compound & space group & case & experiment & theory & remark & result \\
\hline
Rb2SnS3 & P-1 & - & - & r2SCAN+rVV10 & - & calculated direct band gap 2.80 eV; calculated band gap in the presence of spin-orbit coupling 2.76 eV \\
caesium selenide & Fdd2, no. 43 & - & - & PET-OMat-S (machine-learned potential) & without LO-TO splitting & highest-frequency Γ mode without LO–TO splitting 95 cm^-1 \\
C$_{11}$H$_{16}$O$_2$ & P2$_1$, no. 4 & - & - & r2SCAN+rVV10 shifted to the HSE06 gap & - & n$_∞$ 1.68; optical permittivity ε$_{opt}$ 2.83; index of refraction at 589 nm 1.71; long-wavelength birefringence 0.124; birefringence value (Δn) at λ = 589 nm 0.139; V-number 33 \\
Ti2O2F3 & Cc & - & - & DFT-HSE06 & - & calculated band gap 1.5 eV \\
CdZnSi$_2$As$_4$ & I$\bar{4}$, no. 82 & - & - & DFT-r2SCAN & - & conduction-band density-of-states effective mass 0.11 m0; effective DOS N$_c$ (T = 300 K) 8.5e+17 cm⁻³; energy difference between the first and second conduction bands 0.19 eV; hole eff. mass 0.43 m0; hole DOS mass m$_{dh}$ 0.58 m0; N$_V$ (300 K) 1.1e+19 cm⁻³ \\
cubic SRO & Pm$\bar{3}$m, no. 221 & - & SrRuO3 (orthorhombic perovskite, Pnma): bulk modulus = 192 GPa (powder, 300 K, high-pressure XRD equation of state) & DFT-r2SCAN & - & hydrostatic bulk modulus 175 GPa \\
Pd$_2$Al & P6$_3$/mmc, no. 194 & - & - & DFT-r2SCAN & - & formation energy from the elements -0.8 eV atom⁻¹ \\
YHfRu$_2$ & P4/mmm, no. 123 & - & - & DFT-r2SCAN & - & Drude plasma energy ħΩ_p 6.02 eV; Fermi-surface rms average of v$_F$ 8.18 ×10⁵ m/s; ρλ 11.2 ×10⁻¹⁶ Ω m²; minimum plasma frequency 5.89 eV; plasma frequency along the direction where it is highest 6.27 eV; product of resistivity and electron mean free path along the most favourable axis 10.3 ×10⁻¹⁶ Ω m² \\
Sr$_2$ZnIn$_8$ & P4/mmm, no. 123 & - & - & DFT-r2SCAN & - & ρλ product along the least favorable axis 17.1 ×10⁻¹⁶ Ω m² \\
RhSbTe & Pca2$_1$, no. 29 & - & - & DFT-r2SCAN & - & bulk modulus divided by modulus of rigidity 1.56; longitudinal speed of sound 4.89 km/s; v$_t$ 2.87 km/s; average speed of sound 3.19 km/s; Debye temperature T$_D$ 337 K; lower limit of lattice thermal conductivity 0.75 W/m·K \\
Nb$_3$WVC$_5$ & R3m, no. 160 & neutral carbon vacancy ($\mathrm{Vac_{C}}$) (site 5 of 5), 40-atom cell, from the pure elements & - & r2SCAN-L & doubtful: it includes the strain energy of another functional's geometry & formation energy -0.4 eV \\
Mg$_3$Rh$_4$Sn & R$\bar{3}$m, no. 166 & - & - & DFT-r2SCAN & - & 4d-projected local density of states at the Fermi level per eV per rhodium atom 0.43; 5s-projected local density of states at the Fermi level per eV per tin atom 0.035; 5p-projected local density of states at the Fermi level per eV per tin atom 0.23 \\
BSF & P6$_3$mc, no. 186 & temperature: 300, grain: 20 & - & r2SCAN+rVV10 & - & c-axis lattice thermal conductivity at room temperature from the Boltzmann transport equation with r2SCAN 1.26 W/m·K \\
gamma-Ge3N4 & Fd-3m & - & - & DFT-r2SCAN & - & elastic constant C$_{11}$ 404 GPa; elastic constant C$_{12}$ 169 GPa; elastic constant C$_{44}$ 244 GPa \\
Sr$_3$TeS$_2$ & P$\bar{3}$m1, no. 164 & negative charge carriers (e⁻) & - & r2SCAN+SOC & - & Seebeck coefficient at 600 K and a carrier concentration of 1e+18 cm⁻³ -584 uV/K; Seebeck coefficient at 600 K and a carrier concentration of 1e+19 cm⁻³ -387 uV/K; Seebeck coefficient at 600 K and a carrier concentration of 1e+20 cm⁻³ -198 uV/K; Seebeck coefficient at 600 K and a carrier concentration of 1e+21 cm⁻³ -59 uV/K \\
Nb$_2$P$_4$O$_{15}$ & P2$_1$, no. 4 & molybdenum replacing niobium ($\mathrm{Mo_{Nb}}$), site 2a at 0.22 0.98 0.9 & - & r2SCAN with HSE06 band edges & Its formation energy is below zero at every Fermi level, so either the crystal takes up this defect in bulk, or a competing phase that would limit it isn't listed & spectral width of the emission at room temperature (h⁺ capture, initial q = 0) 0.78 eV \\
RbCsGaF$_5$ & Pmmm, no. 47 & - & - & PBEsol+D3 & - & calculated smallest valence-to-conduction band gap at the same k-point 5.618 eV \\
BaSrRu$_2$Te$_2$O$_{12}$ & C2, no. 5 & - & - & r2SCAN+rVV10 & - & volume 15 Å^3/atom \\
Y$_6$Al$_2$N & Fm$\bar{3}$m, no. 225 & - & - & DFT-r2SCAN & - & reflection dip wavelength λ$_{dip}$ 540 nm; reflectance at the dip 49 % \\
RuAsP & Pmn2$_1$, no. 31 & germanium replacing phosphorus ($\mathrm{Ge_{P}}$), in the growth that favours it most & - & r2SCAN with HSE06 band edges & - & defect formation enthalpy with the Fermi energy at midgap 0.69 eV \\
Ba$_4$Nb$_2$O$_9$ & P6$_3$/m, no. 176 & interstitial oxygen ($\mathrm{O_{i}}$), in the growth that favours it most & - & r2SCAN with HSE06 band edges & further charges may be stable & defect formation enthalpy with the Fermi energy at midgap 0.37 eV \\
Sr$_2$CuO$_2$Br & R$\bar{3}$m, no. 166 & strontium vacancy ($\mathrm{V_{Sr}}$) & - & r2SCAN with HSE06 band edges & - & E(-1/0) - E$_{VBM}$ 1.43 eV; E$_{CBM}$ - E(-1/0) 2.75 eV; E(-2/-1) - E$_{VBM}$ 1.97 eV; E$_{CBM}$ - E(-2/-1) 2.22 eV \\
TiTa$_6$Nb$_2$ & P$\bar{3}$m1, no. 164 & - & - & PET-OMat-S (machine-learned potential) & - & B$_0$ 169 GPa \\
CrCl$_3$·6H$_2$O & C2/c, no. 15 & - & - & r2SCAN+U+rVV10 & - & elastic constant C$_{11}$ 40.6 GPa; elastic constant C$_{12}$ 21.4 GPa; elastic constant C$_{13}$ 19.9 GPa; elastic constant C$_{22}$ 25.3 GPa; elastic constant C$_{23}$ 13.6 GPa; elastic constant C$_{33}$ 41.3 GPa \\